Simulation summary

- YZn12 (I4/mmm, #139): DFT (PBE) average volume per atom 15.7 Å3/atom; vs measured: volume 15.73 Å³/atom (diffraction)
- Ta2O5 (Pbam): DFT (PBE) (remark: doubtful) reciprocal of the direction-averaged inverse hole effective mass 4.872 m_e
- ReC (P-6m2): DFT (PBE) magnetization M 0.00 Bohr magnetons per atom
- B1 ScN, -2.4% biaxial strain parallel to (001): CHGNet 0.3.0 (machine-learned potential) ΔE vs. the undeformed cell 10.62 meV per atom, average of the two in-plane principal stresses (tension taken as positive) -6.554 GPa
- La3VO5(OH)3 (P2_1/m, #11): r2SCAN+U+rVV10 (remark: the magnetic order is undecided) maximum magnetic moment on an individual atom 0.72 μB, saturation magnetization 0.06 T, energy gain of the FM state over the most stable alternative spin configuration 0.0 meV per magnetic atom
- In2ONCl (R-3m, #166): r2SCAN+rVV10 splitting between the top two valence bands at the VBM 0.00 eV, smallest vertical gap to the next band up among states near the conduction band edge 1.43 eV, minimum energy spacing between the highest and second-highest valence bands near the band edge 0.00 eV, average in-plane electron effective mass 0.24 m_e
- GdBi2AuO6 (P2/m): r2SCAN meta-GGA average volume per atom 15.1 Å3/atom
- K2MnIrO6 (Fm-3m): r2SCAN+U calculated density 6.03 g cm⁻³, N(EF) 0.355 per eV per atom
- BaCrAs (P4/nmm, #129): r2SCAN meta-GGA average volume per atom 26.1 Å3/atom
- PbCrO3 (R-3, #148): r2SCAN+rVV10 average volume per atom 14.3 Å3/atom
- C (R-3m, #166), +2.4% biaxial strain in (0001), no Poisson relaxation: rev-vdW-DF2 ΔE vs. the undeformed cell 35.41 meV per atom, average of the two in-plane principal stresses (tension taken as positive) 26.12 GPa
- Cs2PdCl4 (P4/mmm, #123): r2SCAN+rVV10 calculated density 3.39 g cm⁻³, decomposition energy (negative if stable) 1 meV per atom, cohesive energy of the solid 3.30 eV per atom; vs measured: density 3.39 g/cm³ (tetragonal)
- Cs2CaHfTe4 (I-42m, #121): DD-r2SCANH with spin-orbit coupling calculated bandgap 3.07 eV
- PdBi (Cmcm, #63): r2SCAN meta-GGA average volume per atom 21.5 Å3/atom; vs measured: PdBi (P63/mmc): volume 22.04 Å³/atom (diffraction)
- NaYO2 (R-3m, #166), Na vacancy: the study of a defect (r2SCAN, against HSE06's band edges, with one trapped carrier's self-interaction removed) defect formation energy E_f (EF at midgap, most favorable chemical potentials) 0.55 eV
- NaSrP (P4/nmm, #129): r2SCAN meta-GGA average volume per atom 25.6 Å3/atom